Calculated properties

compound  symmetry  system  observed  functional  remark  result
VMg₂N₃  Cmc2₁  at a temperature of 600 K  -  r²SCAN  -  phonon frequency at which cumulative κ_lat reaches 50% of the total 115 1/cm; phonon frequency at which cumulative κ_lat reaches 90% of the total 285 1/cm
DyPdGa  Pnma  -  -  r²SCAN  -  electron-phonon resistivity at 300 K 44 μΩ·cm
ZnHgAsBr  Pna2₁  -  -  r²SCAN+rVV10  -  crystal density 5.98 g cm⁻³; E_coh 2.12 eV atom⁻¹
K2Ga4O7  P-31m  -  -  HSE  -  Heyd–Scuseria–Ernzerhof (HSE06) bulk modulus B 140 GPa; shear modulus (HSE06) 72 GPa; HSE06 Young's modulus 185 GPa
Ru₂NdGe₂  I4/mmm  -  -  r²SCAN  -  average QTAIM atomic volume of Nd 19.4 Å3; average QTAIM atomic volume of Ru 18.9 Å3; average QTAIM atomic volume of Ge 17.1 Å3
Al₂GaP₂Sb  I4̄m2  -  -  PET-OMat-S (machine-learned potential)  -  E_f -0.3 eV atom⁻¹
NiFe₂Ti₃  P4/mmm  -  -  r²SCAN  -  mean atomic volume 13 Å³/atom
W₂Ta₂O₁₁  R3̄m  Ta/W site exchange, charge: 0  -  r²SCAN+rVV10  -  formation energy of a close antisite pair 1.31 eV
SnNa₈P₄  Fd3̄m  -  -  r²SCAN  -  average QTAIM charge of Na 0.81 e; average QTAIM charge of Sn 0.73 e; average QTAIM charge of P -1.80 e
RbAsS₃  P2₁  -  -  r²SCAN+rVV10  -  effective mass of holes in a direction inclined at 24° to [101] 1.0 m_0; hole effective mass along the b axis 1.7 m_0; effective mass of holes in a direction inclined at 6° to [101̄] 4.9 m_0
La3Ir4Ga7  C2/m  -  -  r²SCAN  -  plasma energy 3.20 eV; vF,rms 4.10 ×10⁵ m/s; interconnect figure of merit ρλ 20.8 ×10⁻¹⁶ Ω m²; minimum plasma energy ħω_p 2.19 eV; highest plasma frequency ωp in any direction 4.35 eV; ρλ along the most favorable axis 11.9 ×10⁻¹⁶ Ω m²
scheelite-type YVO4  I41/a  -2% biaxial strain in the (100) plane  unstrained YVO4 (I41/a): highest zone-centre phonon = 829.4 cm⁻¹ (Raman scattering)  r²SCAN  without LO-TO splitting  maximum zone-center phonon frequency (no LO-TO splitting) 863 1/cm
Sr2MgAlIn2  Cm  +0.75% uniaxial strain along [010]  -  PET-OMAD-S (machine-learned potential)  -  softest optical mode frequency at q = 0 (negative if unstable) 80.34 1/cm
KPb2UBr8  P2/m  -  -  r²SCAN+U  -  saturation magnetic polarisation Js 0.076 T
Hf2ZrZn  P2/m  -  -  r²SCAN  -  plasma energy 2.39 eV; vF,rms 2.79 ×10⁵ m/s; interconnect figure of merit ρλ 26.2 ×10⁻¹⁶ Ω m²; minimum plasma energy ħω_p 1.76 eV; highest plasma frequency ωp in any direction 2.71 eV; ρλ along the most favorable axis 21.2 ×10⁻¹⁶ Ω m²
LaAgNb2O7  I-4m2  -  -  r²SCAN  -  DOS effective mass md* of the conduction band 1.4 m_0; effective density of states in the conduction band at 300 K 4.3e+19 per cm³; energy separation between the two lowest conduction bands 0.04 eV; mh* 4.4 m_0; hole DOS effective mass 10 m_0; effective density of states at the valence band edge at 300 K 8.4e+20 per cm³
Ba3ZnGa4  Pmmn  -  -  r²SCAN  -  unscreened Drude plasma frequency ħω_p 1.88 eV; lowest principal unscreened plasma frequency 0.94 eV; lowest plasmon energy ħω_pl 10.23 eV; absorptance averaged over the solar spectrum in the opaque limit 50 %; luminous transmittance of a 10 nm thick film 23 %; width of the energy range where the principal components of Re ε differ in sign 0.00 eV
HfInAgS₄  Imma  electrons in the conduction band  -  HSE06 + SOC  -  largest ratio of power factor to scattering time at 300 K with a thermopower of at least 100 μV/K in magnitude 2.4 ×10¹⁰ W/(m K² s); largest ratio of power factor to scattering time at 600 K with a thermopower of at least 100 μV/K in magnitude 6.4 ×10¹⁰ W/(m K² s); largest ratio of power factor to scattering time at 900 K with a thermopower of at least 100 μV/K in magnitude 22 ×10¹⁰ W/(m K² s)
Pb6S5  C2/m  -  -  r²SCAN+rVV10  -  E_f -0.5 eV atom⁻¹
C₃H₇ClN₆  C2/m  -  -  r²SCAN+rVV10  -  energy separation ΔE to the next valence band 0.04 eV
Al₅C₃N  P6₃mc  +1.5% isotropic strain within the (101̄0) plane  -  PET-MAD-S 1.6 (machine-learned potential)  -  E_strained − E_unstrained 5.389 meV/atom; average in-plane stress (tensile positive) 5.013 GPa
Al₆LaCa₂  P6/mmm  -  -  r²SCAN  -  magnitude of CQ(La) 4.10 MHz; highest ν_NQR(La) 0.878 MHz; aluminum electric field gradient (Vzz) 2.55 ×10²¹ V/m²; η of the EFG at Al 0.45; magnitude of CQ(Al) 9.04 MHz; highest ν_NQR(Al) 2.62 MHz
CoSrSi  P4/nmm  -  -  GGA-PBEsol  -  magnetic moment 0.0 Bohr magnetons per atom
Ga₅FeNi₄  P4/mmm  lattice parameters set to Ru₄FeGa₅ values  -  PBEsol+DMFT  -  max. long-lived d moment (PM state) 0.738 μ_B; maximum equal-time d-shell moment 1.889 μ_B; quasiparticle mass renormalization 1.499
AlZn₃Mg₄Sr₂  P4̄m2  -  -  r²SCAN  -  average QTAIM atomic volume of Sr 21.8 Å3; average QTAIM atomic volume of Mg 10.7 Å3; average QTAIM atomic volume of Zn 40.6 Å3; average QTAIM atomic volume of Al 37.4 Å3
AgInGeTe4  I-4  Sr on Ag's site, in the growth that favours it most  -  r²SCAN+rVV10 with HSE06 band edges  further charges may be stable  formation energy at the VBM for charge state +1 1.07 eV; formation energy at the VBM for charge state 0 2.38 eV
V₂CsO₅  P2₁/c  -  -  r²SCAN+U  -  CBM effective mass 16.00 m_0
MnAlF5  Immm  +0.8% biaxial strain in the (100) plane  -  CHGNet 0.3.0 (machine-learned potential)  -  softest optical mode frequency at q = 0 (negative if unstable) -27.35 1/cm
Rh₂YSb₂  P4/nmm  -  -  r²SCAN  -  magnetic moment 0.1 Bohr magnetons per atom
Zr4GaSi  I422  -  -  MACE-MPA-0 (machine-learned potential)  -  softest optical mode frequency at q = 0 (negative if unstable) 89.69 1/cm
YGa₂(0001)/AlF₃(011̄2) contact  -  -  -  r²SCAN+rVV10 with HSE06 band edges  this method failed a lab check: a barrier's change between two metals on one substrate  electron Schottky barrier 3.07 eV; hole Schottky barrier 7.68 eV
6H-SiC  P6₃mc  -  bulk modulus = 226 GPa (6H polytype, single crystal, 300 K, single-crystal XRD in diamond anvil cell)  the RPA on the bulk modulus (on r²SCAN's orbitals)  -  B_RPA 224 GPa